Simulation summary

PBEsol, quasi-harmonic to first order, at constant pressure, with the electrons' part, if any gives Y2Au [Pnma, no. 62] a heat capacity at constant pressure at 300 K by PBEsol of 75.9 J/(mol K). GGA-PBEsol gives Ga2AsN [P-4m2, no. 115] an average linear CTE at room temperature of 6.551 ppm/°C, an average Grüneisen parameter at room temperature of 0.949, a heat capacity at constant pressure (300 K) of 86.80 J/(mol K) and an absolute entropy at 298.15 K of 105.32 J/(mol K). self-consistent phonons (a learned potential corrected by r2SCAN, on DFT's structure as the potential relaxed it when warm) gives Rb3AuGe4 [Pmmn, no. 59] a static-limit frequency of the lowest-lying mode that doubles the unit cell, from SCPH at room temperature with a machine-learned potential corrected to the r2SCAN level of 14 cm⁻¹, a static frequency of the lowest-lying zone-centre optic mode at room temperature by SCPH with an interatomic potential corrected to the r2SCAN level of 23 cm⁻¹, a minimum static SCPH frequency in the supercell at room temperature with a machine-learned potential corrected to r2SCAN of 14 cm⁻¹, a S_vib (300 K, SCPH, r2SCAN-corrected MLIP) of 382.4 J/(mol K), a vibrational contribution to the free energy at room temperature by SCPH with an interatomic potential corrected to the r2SCAN level of -69.2 meV per atom and a V(300 K) from SCPH with an ML potential corrected to r²SCAN of 34.09 A^3/atom. In experiments on Rb3AuGe4 (Pmmn), the volume is 32.68 Å³/atom (diffraction). r2SCAN, quasi-harmonic to first order, at constant pressure gives KB6 [Pm-3m, no. 221] a Cp(300 K) from r2SCAN of 105.0 J/(mol K). PET-OMAD-S (machine-learned potential) predicts that LaRu2P2 [I4/mmm, no. 139] has a lowest ω_opt(Γ) (< 0 if imaginary) of 79.58 cm⁻¹, an average linear CTE at room temperature of 13.07 ppm/°C, an average Grüneisen parameter at room temperature of 1.666, a heat capacity at constant pressure (300 K) of 114.25 J/(mol K) and an absolute entropy at 298.15 K of 151.80 J/(mol K). self-consistent phonons (a learned potential corrected by r2SCAN, on DFT's structure as the potential relaxed it when warm) gives Ba3TaCuAs4 [Pmc21, no. 26] (temperature: 300) a S_vib (300 K, SCPH, r2SCAN-corrected MLIP) of 391.5 J/(mol K) and a degree of anharmonicity σ at room temperature from SCPH with a machine-learned potential corrected to r2SCAN, neglecting zero-point vibrations of 0.24. r2SCAN, quasi-harmonic to first order, at constant pressure, with the electrons' part, if any predicts that GeSi2O6 [P21/c, no. 14] has a Cp(300 K) from r2SCAN of 141.3 J/(mol K). a learned potential, harmonic, on a structure that the potential relaxed and DFT didn't gives RbInSn2Te6 [P1, no. 1] (element: Rb) an ω_upper/ω_lower of the lowest phonon gap (MLIP, 1 if none) of 1.47, a zero-point energy from a machine-learned potential of 18.7 meV per atom, a harmonic lattice entropy at 298 K from ML force field phonons of 490 J/(mol K) and an average vibrational frequency of Rb from a machine-learning potential of 59 cm⁻¹. r2SCAN, harmonic predicts that LaPtSb [F-43m, no. 216] (element: Pt) has a band-edge frequency ratio f_upper/f_lower of the first phononic bandgap calculated with r2SCAN (1 if no gap exists) of 1.08, a zero-point energy (r2SCAN) of 18.5 meV per atom, a vibrational contribution to the entropy at 298 K using the r²SCAN functional of 139.8 J/(mol K), an average vibrational frequency of Pt (r2SCAN) of 59 cm⁻¹, an average force constant of the Pt atoms from the r2SCAN meta-GGA of 48 N/m and an RMS displacement of Pt along one axis at 0 K (r2SCAN) of 0.0419 angstrom. GGA-PBEsol gives zinc-blende ZnS [F-43m, no. 216] (at p = 2.5 GPa) an average Grüneisen parameter at room temperature of 0.668, a heat capacity at constant pressure (300 K) of 44.70 J/(mol K) and an absolute entropy at 298.15 K of 57.80 J/(mol K). Measurements on ZnS (cubic (α), F-43m) at ambient pressure find a standard entropy of 58 J/(mol K). Measurements on ZnS (sphalerite, F-43m) at ambient pressure find a heat capacity of 46.02 J/(mol K) (298 K). Measurements on ZnS (zincblende, F-43m) at ambient pressure find a Grüneisen parameter of -0.14 (low-temperature limit, from thermal expansion). PET-MAD, by thermodynamic integration predicts that Th2ReOs3 [Cmcm, no. 63] has a melting temperature Tm calculated with a foundation potential of 1657 K, a uMLIP-predicted latent heat of melting of 152.4 kJ/mol and a volume change on melting (universal potential) of 8.9 %. PET-OMAD-S (machine-learned potential) predicts that delafossite CuGaO2 [R-3m] (at 20 GPa) has a lowest ω_opt(Γ) (< 0 if imaginary) of 108.0 cm⁻¹, an average linear CTE at room temperature of 3.700 ppm/°C, a basal-plane linear expansion coefficient α⊥ at room temperature of 6.808 ppm/°C, a c-axis coefficient of thermal expansion (CTE) at room temperature of -2.515 ppm/°C, an average Grüneisen parameter at room temperature of 0.849 and a heat capacity at constant pressure (300 K) of 73.52 J/(mol K).